Calculated properties

| formula | symmetry | case | functional | volume [Å³ per atom] | experiment |
|---|---|---|---|---|---|
| CaW2O7 | Cmc21 | - | r2SCAN meta-GGA | 13.2 | - |
| ordered In0.75Ga0.25Te0.5S0.5 | P3m1 | - | rev-vdW-DF2 | 30.1 | - |
| Cs3Pd6S8 | Amm2 | - | r2SCAN meta-GGA | 28.4 | - |
| SrSnGe2 | P4/mmm | - | DFT (PBEsol) | 23.3 | - |
| ScInAlN3 | P3m1 | +3% uniaxial strain along [0001] | DFT (PBEsol) | 10.9 | - |
| KH3Cl4 | R3m | - | r²SCAN+rVV10 | 24.0 | - |
| Fe3As | Pm-3m | - | r2SCAN meta-GGA | 12.8 | - |
| PbZrF6 | Cmcm | - | DFT (PBE) | 26.1 | - |
| Ge2Br | P-3m1 | - | r²SCAN+D4 | 27.3 | - |
| SrCd4 | I4/mmm | - | WC | 25.8 | - |
| Pt3B2 | R32 | - | r2SCAN meta-GGA | 12.7 | - |
| RuIr | P4/mmm | - | r2SCAN meta-GGA | 13.9 | - |
| 4H diamond (C) | P63/mmc | - | GFN1-xTB (tight binding) | 5.6 | C (Fd-3m): volume = 5.67 Å³/atom (diffraction) |
| Rb3Cr4O12 | R3 | - | r²SCAN+U | 16.6 | - |
| Cd2ZnTeO6 | R3 | - | r2SCAN meta-GGA | 12.3 | - |
| nitratine (nitrate of soda) | - | - | DFT (PBEsol) | 12.4 | volume = 12.48 Å³/atom (293 K, diffraction) |
| HfTi2B6 | R-3m | - | DFT (PBEsol) | 8.9 | - |
| H2IBrO2 | P-1 | - | r²SCAN+D4 | 18.9 | - |
| Tl3Cu2Te6 | I4/mmm | - | r²SCAN+rVV10 | 30.2 | - |
| LiTiCl4 | I-4m2 | - | r²SCAN+rVV10 | 21.5 | - |
| ordered Sn0.5Ge0.5O2 | Cmmm | - | SevenNet-0 (machine-learned potential) | 11.1 | - |
| LiBaTaSe4 | I-4 | - | DFT (PBE) | 31.2 | - |
| Os3Al2Ge3 | P-1 | - | r2SCAN meta-GGA | 15.1 | - |
| AgFeCl3 | Cmcm | - | r2SCAN meta-GGA | 20.1 | - |
| palladium(IV) oxide | Pa-3 | - | r2SCAN meta-GGA | 9.8 | - |
| ordered Nb0.5Ta0.5Mo | Fm-3m | - | PET-OMAD-S (machine-learned potential) | 16.3 | - |
| Nowotny–Juza lithium zinc phosphide | - | under an applied pressure of 12 GPa | PET-OMat-S (machine-learned potential) | 13.7 | LiZnP (F-43m) at ambient pressure: volume = 16.08 Å³/atom (diffraction) |
| ordered InP0.5As0.5 | P-4m2 | - | DFT (PBEsol) | 26.7 | - |
| antifluorite dipotassium monosulfide | - | - | r2SCAN meta-GGA | 33.9 | volume = 33.65 Å³/atom (diffraction) |
| ScSeBr | Pmmn | - | r²SCAN+rVV10 | 26.7 | - |
| RbSiHF6 | P1 | - | r2SCAN meta-GGA | 13.4 | - |
| lithium rhenate(VII) | Cmcm | - | r²SCAN+rVV10 | 12.8 | LiReO4 (P-1): volume = 14.47 Å³/atom (diffraction) |